Calculated properties

orthorhombic Ga2Ir3Ni3 (Pmmm) | r²SCAN | Bader volume averaged over Ni sites 10.3 Å^3 | Bader volume averaged over Ir sites 17.1 Å^3 | Bader volume averaged over Ga sites 9.8 Å^3
rhombohedral ordered GeTe0.5Se0.5 (R3m), point defect N_Se | r2SCAN+rVV10 with HSE06 band edges | acceptor level (-/0) above E_v 0.01 eV | acceptor level (-/0) below E_c 0.44 eV
monoclinic RuTe2O6 (P21/c) | r²SCAN | C46 7.4 GPa
monoclinic PaCuBO5 (C2/c) | r²SCAN | electron effective mass along a direction 16° from the reciprocal axis c* 6.2 m₀ | effective electron mass in the b direction 9.5 m₀ | electron effective mass at 16° from the a axis 11 m₀
trigonal IrMgLaO6 (P312) | r²SCAN | C11 193 GPa | C12 107 GPa | C13 91.2 GPa | C33 152 GPa | C44 51.3 GPa | C15 -17.7 GPa
vacancy-ordered double perovskite Cs2GeCl6 | MACE-MPA-0 (machine-learned potential) | heat of formation -1.55 eV atom⁻¹ [measured: formation enthalpy = -1451 kJ/mol (single crystal, 298 K)]
orthorhombic PuSr2O4 (Pbam) | r²SCAN | electron band mass 15.00 m₀
tetragonal SmAsO4 (I41/a) | r²SCAN | C11 257 GPa | C12 129 GPa | C13 104 GPa | C33 221 GPa | C44 69.6 GPa | C66 91.0 GPa
monoclinic Ir10WTa (C2/m) | r²SCAN | calculated density 21.77 g cm⁻³ | ⟨d_NN⟩ 2.698 Å | cell parameter a 7.755 Å | cell length b 7.774 Å | cell parameter along the c axis 6.104 Å | lattice angle β of the conventional cell 108.5 °
monoclinic Al3Ga2BN2As4 (Cm) | PET-MAD-S 1.6 (machine-learned potential) | Hill shear modulus 47.88 GPa | aggregate Young's modulus Y (VRH) 121.4 GPa | highest phonon frequency at q = 0 for the cell used in the calculation 879.0 cm⁻¹ | Poisson's ratio (Voigt–Reuss–Hill average) 0.268 | longitudinal sound speed in the polycrystalline material 5.819 km/s | transverse elastic wave velocity in the polycrystal 3.275 km/s
monoclinic HfIn2SiO7 (Cm), uniaxial [001] strain of +0.8% | GGA-PBEsol | energy difference ΔE with respect to the unstrained lattice 0.224 meV per atom | tension-positive uniaxial stress 0.827 GPa
fluorite-type CoSi2 (Fm-3m) | r²SCAN | lowest optical-branch frequency at the BZ center (negative for an imaginary mode) 339.6 cm⁻¹
cubic PbCa3 (Pm-3m) | r²SCAN | density of states at the Fermi level 0.074 per eV per atom
monoclinic C5H6N3NaO7 (P21/m) | r2SCAN+rVV10 | heat of formation -0.54 eV atom⁻¹
hexagonal AlNaPH (P63mc), pressure: 10 GPa | r²SCAN | lowest optical-branch frequency at the BZ center (negative for an imaginary mode) 118.9 cm⁻¹ | relative permittivity ε_r (electronic contribution, averaged over directions) 5.613 | polarization-averaged long-wavelength refractive index 2.369 | birefringence Δn (n_e − n_o) -0.325
triclinic SnZnCu2SeS3 (P1), (11-1) surface, outermost layer S, subsurface CuZn, from the bulk band edges | HSE | surface electron affinity (EA) 5.12 eV
monoclinic PtCd2Li3O6 (C2/m) | r²SCAN | N(E_F) with SOC 0.51 per eV per atom
orthorhombic Ga4Zn2YCa (Amm2) | r²SCAN | calculated density 5.910 g cm⁻³ | ⟨d_NN⟩ 2.716 Å | cell parameter a 6.635 Å | cell length b 4.360 Å | cell parameter along the c axis 10.46 Å | mean radius of the first coordination shell around the zinc site 2.894 Å
orthorhombic AlIn2N3 (Cmc21), point defect V_Al | r2SCAN with HSE06 band edges (remark: further charges may be stable) | double acceptor level (2-/-) above E_v 2.05 eV | double acceptor level (2-/-) below E_c 0.01 eV
chalcopyrite MgSiN2 | GW (G₀W₀@HSE06) | theoretical E_g (direct) 5.429 eV [measured: MgSiN2 (Pna21): smallest direct gap = 6.35 eV (film, optical transmittance)]
triclinic IrNiSr2O6 (P1) | GW (G₀W₀@r2SCAN) | theoretical band-gap energy 1.39 eV
orthorhombic Pt2Sc7Se2 (Imm2) | r²SCAN | average QTAIM charge of Sc 1.38 e | average QTAIM charge of Pt -3.17 e | average QTAIM charge of Se -1.67 e
tetragonal Mn13O24P2 (I4122) | r2SCAN+U | bulk elastic modulus 171 GPa
β-Cu4BaS3 | HSE06 + spin-orbit coupling | undoped Seebeck coefficient at 600 K -98 μV/K | undoped Seebeck coefficient at 900 K -75 μV/K
trigonal SiBiTe3 (P-31m) | HSE06+D3 | lowest optical-branch frequency at the BZ center (negative for an imaginary mode) 23.60 cm⁻¹
tetragonal Pt6PdRh (P4/mmm) | r²SCAN | ⟨μ_spin(Rh)⟩ including induced moments 1.19 μ_B | ⟨μ_spin(Pd)⟩ including induced moments 0.30 μ_B
monoclinic YBa3Sb3 (C2/c), point defect V_Sb^{×} (next to 6 Ba and 1 Y), 28-atom cell, μ_i = μ_i(pure element) | GGA-PBEsol | E_f 2.87 eV
monoclinic ZrO2, Ti_Zr-Ge_Zr complex | HSE (remark: the host may rearrange around Ge_Zr–Ti_Zr(+2); shallow levels aren't counted) | most positive stable net charge 2 e
La3BeSbS7 (P63), at 300 K | r²SCAN | frequency ω at which the normalized cumulative κ_L of 100 nm grains reaches 50% 37 cm⁻¹ | frequency ω at which the normalized cumulative κ_L of 100 nm grains reaches 90% 110 cm⁻¹
tetragonal In2BP3 (I-4m2), -1% biaxial strain parallel to (001) | PET-MAD-S 1.6 (machine-learned potential) | mean atomic volume 20.1 Å³/atom
Ca3Mg2Ga4 (C2/m) | r²SCAN | C44 37.3 GPa | C55 26.4 GPa | C66 43.4 GPa | C15 -7.9 GPa | C25 2.2 GPa | C35 -9.9 GPa
monoclinic Ca2O2Cl3 (C2/m), uniaxial [100] strain of -3% | r²SCAN | cell parameter a 12.03 Å | cell length b 4.069 Å | calculated density 2.415 g cm⁻³ | ⟨d_NN⟩ 2.235 Å